Calculated properties

According to PBE, KEuS2 (space group R-3m) has a ΔH_f of -1.63 eV per atom.

According to PBE0@PBE, rutile-type ZrO2 (space group P4_2/mnm) has a calculated E_g (direct) of 6.327 eV. In experiments on ZrO2 (monoclinic, P21/c), the smallest direct gap is 5.3 eV (electron energy loss spectroscopy).

At the a calculation of masses (PBEsol's bands fitted to HSE06's, with spin-orbit coupling) level, HgIn2Se4 (space group I-4) (carriers: holes) shows an assured N_v*K* for holes (HSE06) of 0.7 and a smallest HSE06-calculated vertical energy distance from the hole band to the next band near the VB edge of 0.08 eV.

At the HSE06, on the structure from r2SCAN+rVV10 level, K2ZrF6 (space group C2/c) shows a high-frequency dielectric constant (HSE06) of 2.20.

At the PET-MAD-S 1.6+D3(BJ) (machine-learned potential) level, α-AlF3 (space group R-3c) (at 10 GPa) shows a cell volume per atom of 9.0 Å3/atom. Measurements on AlF3 (R-3c) at ambient pressure find a volume of 10.90 Å³/atom (diffraction).

At the r2SCAN+U level, Sr2MnMoO6 (space group P2_1/c) shows a cell volume per atom of 12.8 Å3/atom. Measurements on it find a volume of 12.81 Å³/atom (diffraction).

At the WC level, SrPd2P2 (space group Fmmm) shows a DOS within ~0.4 eV of E_F of 0.388 states/eV per atom.

At the PBEsol level, RbScS2 (space group R-3m) shows a density ρ of 3.442 g/cc, an average nearest-neighbor distance of 2.753 Å, a lattice constant a of 3.805 Å, a lattice parameter c of 22.45 Å and a Sc-site bond length averaged over the 6 nearest neighbours of 2.596 Å. As measured, RbScS2 (R-3m) has a = 3.83, c = 22.656 Å (293 K, diffraction).

At the an optimally tuned hybrid with spin-orbit coupling level, MgI2 (space group R-3m) shows a calculated bandgap of 5.20 eV.

At the r2SCAN level, ScCrS3 (space group Pnma) shows a density ρ of 3.64 g/cc, an energy relative to competing phases of 66 meV per atom and a cohesive energy E_c of 4.83 eV per atom.

According to LDA, Ta2WCu (space group P4/mmm) has a cell volume per atom of 15.2 Å3/atom.

At the LDA level, GaN (-3% [0001] uniaxial strain, lateral dimensions fixed) shows a total energy per atom referenced to zero strain of 12.82 meV per atom and a uniaxial stress (tension positive) of -12.40 GPa.